First-principles data

Compound & Space group & System & experiment & Method & Result \\
\hline
Au2PRbSe4 & I222, No. 23 & (001) plane strained biaxially by +2.25%, remaining dimensions unchanged & - & PET-MAD-S 1.6 (machine-learned potential) & energy relative to the unstrained structure 5.147 meV/atom; mean in-plane stress σ∥ (positive = tensile) 1.193 GPa \\
Bi4InMg5 & C2/m, No. 12 & - & - & r²SCAN+rVV10 & free-carrier plasma frequency 2.60 eV; RMS Fermi velocity 7.14 ×10⁵ m/s; product of electrical resistivity ρ and carrier mean free path λ 55.1 ×10⁻¹⁶ Ω m²; minimum unscreened plasma frequency 1.00 eV; max. plasma freq. 3.65 eV; ρλ product along the best axis 28.7 ×10⁻¹⁶ Ω m² \\
BaSe & Pm-3m, No. 221 & - & BaSe (Fm-3m): bulk modulus 43.4 GPa & r²SCAN+rVV10 & slope of ω(P) for the highest-energy phonon 6.4 cm-1/GPa; mode Grüneisen parameter of the highest-frequency phonon 3.30; γ_min for phonon modes with ω ≥ 50 cm-1 3.3; B 45 GPa \\
BrFHg3 & Imm2, No. 44 & - & - & r²SCAN+rVV10 shifted to the HSE06 gap & calculated E_onset − Eg 0.09 eV; ideal solar cell efficiency for a 0.5 μm thick absorber with direct absorption only 29.1 % \\
CoI12Sc7 & R-3, No. 148 & (11-20) slab, terminated by I over I, I and Sc, from the bulk band edges & - & r²SCAN+rVV10 & CBM depth below vacuum 4.2 eV \\
CsCl-type CuY & - & - & formation enthalpy -39 kJ/mol, or -0.2 eV/atom & PBEsol & heat of formation -0.2 eV per atom \\
Cu4VZn5 & P4/mmm, No. 123 & - & - & r2SCAN & average Bader volume of V 12.4 Å3; average Bader volume of Cu 12.6 Å3; average Bader volume of Zn 12.9 Å3 \\
AlGa3N4 & P-43m, No. 215 & - & - & r2SCAN & low-frequency dielectric constant 9 \\